Calculations on millerite (NiS) [R3m] with DFT-PBEsol yield a DOS within ~0.2 eV of EF of 0.476 states/eV per atom, a G_Hill of 69.25 GPa, an E_Hill of 179.2 GPa, a stiffness matrix element C11 of 248.4 GPa, a stiffness matrix element C12 of 83.88 GPa and a stiffness matrix element C13 of 97.53 GPa.
Calculations on orthorhombic CaSn2O4 [Imma] with DFT-r2SCAN yield a weight fraction released as O2 in the first step of 4.7 %.
With DFT-PBEsol, we obtain for ZnV2O4 [R3m] (spins ferromagnetic) a volume per atom of 10 Å³/atom. In experiments on ZnV2O4 (Fd-3m), the volume is 10.62 Å³/atom (diffraction).
Calculations on monoclinic Rb2Ag2PaSe4 [C2/m] with r²SCAN+rVV10 shifted to the HSE06 gap yield a refractive index at 589 nm approximately along c* of 2.33, a refractive index for 589 nm light polarised at an angle of 3° to the b-axis of 2.47 and a 589 nm refractive index along an indicatrix axis inclined at 7° to a of 2.54.
With DFT-r2SCAN, we obtain for cubic LaScZnAl [F-43m] a mean La Bader volume of 23.9 Å^3, a mean Sc Bader volume of 14.1 Å^3, a mean Zn Bader volume of 24.7 Å^3 and a mean Al Bader volume of 30.0 Å^3.
With r²SCAN+rVV10 with HSE06 band edges, we obtain for P6_422 TaSi2(10-10) on Pnma CaZrO3(001) (remark: this method failed a lab check: a barrier's change between two metals on one substrate) an n-type Schottky barrier of 1.33 eV and a p-type Schottky barrier of 4.31 eV.
Calculations on monoclinic Ce4RhBr5 [C2/m] with r²SCAN+U yield a mean atoms-in-molecules (AIM) charge on Ce of 1.44 e, a mean atoms-in-molecules (AIM) charge on Rh of -1.96 e and a mean atoms-in-molecules (AIM) charge on Br of -0.76 e.
With r²SCAN-L, we obtain for a Ge_Si center in tetragonal HfSn2SiO8 [I-4m2] (1 of 4 replaced) a calculated widest DOS gap near the Fermi level EF of 2.627 eV and a calculated ε(lowest unoccupied) − ε(highest occupied) of 2.627 eV.
Calculations on rhombohedral SrRh2Ga [R-3m] with DFT-r2SCAN yield a volume per atom of 18 Å³/atom.
Calculations on p-type carriers in tetragonal Zr3Pd4Bi2Sb2 [I-42m] with HSE06 + spin-orbit coupling yield a maximum S²σ/τ at 300 K for abs(S) ≥ 100 μV/K of 13 ×10¹⁰ W/(m K² s).
With r²SCAN+rVV10, we obtain for monoclinic NaTlCdTe2 [C2/m] a mean atoms-in-molecules (AIM) charge on Na of 0.83 e, a mean atoms-in-molecules (AIM) charge on Tl of 0.44 e, a mean atoms-in-molecules (AIM) charge on Cd of 0.57 e and a mean atoms-in-molecules (AIM) charge on Te of -0.92 e.
Calculations on triclinic Cd2As2O7 [P-1] with DFT-HSE06 yield a calculated band gap of 3.6 eV.